Calculated properties

Formula, Space group, Case, Functional, Remark, Result, experimental value
trigonal CsGeSbCl6, P312, -, MACE-MPA-0 (machine-learned potential), -, heat of formation -1.25 eV/atom, -
orthorhombic La2Pd8B, Amm2, -, DFT-r2SCAN, -, V/N 17.8 Å^3/atom, -
cubic Sr3Co4Si4, I-43m, -, DFT-r2SCAN, "The state that began with all its spins parallel has lost its moments, and lies 9.1 meV per spin above this order in r2SCAN, which is far less than parallel spins do in the model. So its spins don't follow the model, and none of these values can be relied on", mean-field transition temperature TMF 333 K; TCW -181 K; magnon band width 234 meV, -
WAl2Cu, P4/mmm, -, DFT (LDA), -, theoretical band gap 0.00 eV, -
monoclinic KPbB5O9, P21/c, -, DFT-r2SCAN, -, minimum boron–oxygen bond distance d_min 1.34 Å; minimum lead–oxygen bond distance d_min 2.27 Å; minimum potassium–oxygen bond distance d_min 2.63 Å, -
scheelite SrWO4, I41/a, Nb on W's site, r²SCAN with HSE06 band edges, further charges may be stable, ZPL energy for electron capture by the 0 charge state 4.27 eV; relaxation energy for electron capture in charge state 0 1.09 eV; average phonon energy for electron capture in charge state 0 58 meV; lower bound on the Huang–Rhys factor S for electron capture in charge state 0 19.0; classical CC-diagram barrier to nonradiative electron trapping by a defect of charge 0 2.30 eV; luminescence peak if a centre of charge 0 captures an electron radiatively 3.18 eV, -
orthorhombic NbCoSi, Pnma, -, DFT-r2SCAN, -, Drude plasma frequency 1.6 eV; r.m.s. band velocity at the Fermi level 0.23 ×10⁶ m/s; ħω_ln 27 meV; α²F(ω)/ω-weighted RMS phonon energy 30 meV; Eliashberg function moment 2∫ω α²F(ω) dω 100 meV²; phonon energy at which the cumulative electron-phonon coupling λ(ω) reaches half its total 27 meV, -
cubic Sc2NiRh, Fm-3m, -, DFT-r2SCAN, -, unscreened plasma frequency 5.86 eV; r.m.s. Fermi speed 5.88 ×10⁵ m/s; product of resistivity and mean free path 8.83 ×10⁻¹⁶ Ω m², -
orthorhombic Sr2Si, Pnma, -, DFT-r2SCAN, -, volumetric mass density 3.37 g/cm³; decomposition energy (negative if stable) -35 meV per atom; cohesive energy Ec 3.22 eV/atom, -
orthorhombic Ca2YAu3, Cmmm, -, DFT-r2SCAN, -, unscreened plasma frequency 5.31 eV; r.m.s. Fermi speed 6.58 ×10⁵ m/s; product of resistivity and mean free path 12.5 ×10⁻¹⁶ Ω m²; smallest principal plasma frequency 4.48 eV; maximum plasma frequency 5.74 eV; resistivity × MFP along the best axis 10.8 ×10⁻¹⁶ Ω m², -
tetragonal CaMnCoP2, I-4m2, -, DFT-r2SCAN, -, bulk elastic modulus 62 GPa, -
trigonal InGaSe, P3m1, -, r²SCAN+rVV10, -, heat of formation -0.31 eV/atom, -
tetragonal Mg5SeS4, I4/mmm, "V_Mg, Wyck. 2a, frac. coords. 0 0 0", r²SCAN with HSE06 band edges, -, ZPL energy for electron capture by the -1 charge state 2.41 eV; relaxation energy for electron capture in charge state -1 0.53 eV; average phonon energy for electron capture in charge state -1 37 meV; lower bound on the Huang–Rhys factor S for electron capture in charge state -1 14.2; classical CC-diagram barrier to nonradiative electron trapping by a defect of charge -1 1.68 eV; luminescence peak if a centre of charge -1 captures an electron radiatively 1.88 eV, -
LiZr2(PO4)3, R-3c, -, DFT-r2SCAN, -, CBM effective mass 5.10 m_e, -
rhombohedral K3Np3SnS8, R-3m, -, r²SCAN+rVV10, -, Fermi-level density of states 0.32 per eV per atom, -
orthorhombic La3SbN2, Pmmn, 600 K, DFT-r2SCAN, -, lattice thermal conductivity (κl) along [100] 1.9 W m-1 K-1; b-axis lattice thermal conductivity 1.6 W m-1 K-1; lattice thermal conductivity κl in the c direction 1.6 W m-1 K-1, -
tetragonal SrPbTe2, P4/mmm, -, r²SCAN+rVV10, -, minimum lead–tellurium bond distance d_min 3.29 Å; minimum strontium–tellurium bond distance d_min 3.29 Å, -
monoclinic NaCrPuO6, C2/c, -, r²SCAN+U, -, convex hull distance ΔE_hull 45 meV per atom; volumetric mass density 5.18 g/cm³, -
rhombohedral BaPd2Zn, R-3m, -, DFT-r2SCAN, -, V/N 23.4 Å^3/atom, -
tetragonal Y2BiO2, I4/mmm, -, DFT-r2SCAN, -, electronic density of states near the Fermi level (within about 0.4 eV) 0.120 states/eV per atom, -
tetragonal NaYMg30O32, P4/mmm, -, DFT-HSE06, -, theoretical band gap 6.29 eV, -
orthorhombic Co2P, -, ISPIN = 1, DFT-r2SCAN, -, V/N 10.3 Å^3/atom, Co2P (Pnma): volume 10.92 Å³/atom (diffraction)
orthorhombic Cu8SiS6, -, -, DFT-r2SCAN, -, minimum silicon–sulfur bond distance d_min 2.10 Å; minimum copper–sulfur bond distance d_min 2.22 Å, -
Ta2C/Ge(111) Schottky junction, -, -, DFT-r2SCAN, -, interfacial energy per unit area (γ_int) 1.15 J/m^2, -
tetragonal Cs2SrV4O12, P4/mmm, -, DFT-r2SCAN, -, largest ωLO among the polar modes 1025 cm-1, -
cubic HoAs, Fm-3m, -, r²SCAN with spin–orbit coupling, "The undoped crystal's own electrons and holes change the coefficient by 10 μV/K or more up to 10²⁰ per cm³ at 300 K, up to 10²¹ at 600 K and up to 10²¹ at 900 K, and the second set's often at heavier doping and lower temperature too. Those values, of which some even have their sign reversed, hang on the overlap, and on giving electrons and holes the same relaxation time. r2SCAN can close a real gap. In the DFT code and without spin-orbit coupling, HSE06 gives these bands no gap", "thermopower S (undoped, T = 300 K) -7 μV K⁻¹; thermopower S (undoped, T = 600 K) -14 μV K⁻¹; thermopower S (undoped, T = 900 K) -19 μV K⁻¹", -
hexagonal diamond Si, -, Li_i, DFT-HSE06, -, donor level (+/0) above Ev 0.94 eV; donor level (+/0) below Ec 0.03 eV, "Si (Fd-3m): defect level below the conduction band 31 meV (for Li, donor, interstitial)"
monoclinic Na3Ag3CuF8, C2/m, -, r²SCAN+U, -, magnetization M 0.07 Bohr magnetons per atom, -
LaAgOTe, P4/nmm, "Sm on La's site, in the growth that favours it most", r²SCAN with HSE06 band edges, further charges may be stable, formation energy at the VBM for charge state 0 0.15 eV, -
orthorhombic MgCu2Zn6, Immm, -, DFT-r2SCAN, -, unscreened plasma frequency 7.67 eV; r.m.s. Fermi speed 11.2 ×10⁵ m/s; product of resistivity and mean free path 9.92 ×10⁻¹⁶ Ω m²; smallest principal plasma frequency 7.51 eV; maximum plasma frequency 7.78 eV; resistivity × MFP along the best axis 9.01 ×10⁻¹⁶ Ω m², -
cubic Y3GaC, Pm-3m, electron carriers, r²SCAN with spin–orbit coupling, "The undoped crystal's own electrons and holes change the coefficient by 10 μV/K or more up to 10²⁰ per cm³ at 300 K, up to 10²⁰ at 600 K and up to 10²¹ at 900 K, and the second set's often at heavier doping and lower temperature too. Those values hang on the overlap, and on giving electrons and holes the same relaxation time. r2SCAN can close a real gap. HSE06 gives these bands no gap", "Seebeck coefficient (1e+18 cm⁻³ doping, 300 K) -35 μV K⁻¹; Seebeck coefficient (1e+19 cm⁻³ doping, 300 K) -38 μV K⁻¹; Seebeck coefficient (1e+20 cm⁻³ doping, 300 K) -58 μV K⁻¹; Seebeck coefficient (1e+21 cm⁻³ doping, 300 K) -37 μV K⁻¹", -
Sc2CrTeO8, Cmmm, at 600 K, DFT-r2SCAN, -, lattice thermal conductivity κL 8.4 W m-1 K-1; κ_lat without phonon-isotope scattering 8.4 W m-1 K-1; κL at 100 nm grain size 6.3 W m-1 K-1; lattice contribution to the thermal diffusivity 2.5 mm²/s; heat capacity at constant volume (Cv) 3.37 MJ/(m³ K); anharmonic phonon line width in % of frequency (heat-capacity-weighted average) 3.0, -